We ran DFT (LDA) on a 2D sheet of ε-gallium telluride (1-layer slab) and found that its surface ionization energy is 5.53 eV. In the lab, GaTe (C2/m) shows a surface ionisation energy of 4.95 eV.
We ran DFT-HSE06 on I-site Br in a sheet of magnesium iodide (1 in every 24 substituted) and found that its ionization energy is 7.16 eV.
We ran DFT-PBE on the (0 1 0) facet of GeSi2N4 in P2_1/m (7.4-Å-thick slab) and found that its surface ionization energy is 5.68 eV.
We ran LAK on a 2D sheet of InGaSSe (remark: doubtful) and found that its ionization energy is 6.13 eV.
We ran PBE0@PBE on a 2D sheet of indium monosulfide (parallel bilayer, S-on-In stacking) and found that its ionization energy is 6.88 eV.
When a sheet of AlSe in C2/m (2 layers) is calculated with r2SCAN+D3(BJ), the surface ionization energy is 5.20 eV.
We ran PBE+D3(BJ) on a 2D sheet of Ga2TeSe in P3m1 (1-layer slab) (remark: doubtful) and found that its surface ionization energy is 5.05 eV.
We ran DFT-r2SCAN on a (110)-cut slab of calcium telluride (with a thickness of about 9 Å) and found that its ionization energy is 4.62 eV.
We ran vdW-DF-C09 on the (1 1 0) facet of gallium phosphide (13.5-Å-thick slab) and found that its surface ionization energy is 5.18 eV. In the lab, it shows a surface ionisation energy of 6.01 eV ((110) face).
We ran DFT-PBE on a 2D sheet of CdBrI (in-plane strain: -0.8%, biaxial) (remark: doubtful) and found that its ionization energy is 6.55 eV.
We ran PBE+D3 on a (110)-cut slab of BeSnP2 (thickness t ≈ 10 Å (ordered-cell indices), As substitution at the outermost P sites) and found that its ionization energy is 4.88 eV.
We ran DFT-PBEsol on the (110) surface of HfNiSi in F-43m (4.0 Å film) and found that its surface ionization energy is 3.98 eV.
When the (010) surface of MgZnO2 in C2/m (6.0 Å film) is calculated with DFT-PBEsol, the surface ionization energy is 4.94 eV.
We ran DFT-r2SCAN on the (0 1 0) facet of zirconium germanate in Cmmm (16.7-Å-thick slab) and found that its surface ionization energy is 7.44 eV.
When a sheet of SbAsSeTe2 (on the lattice of SbScSeTe2) is calculated with DFT-PBE, the ionization energy is 5.02 eV.
We ran HSE06@PBE on the (11-20) surface of RbAsF6 in R-3 (11.4 Å film) and found that its surface ionization energy is 11.24 eV.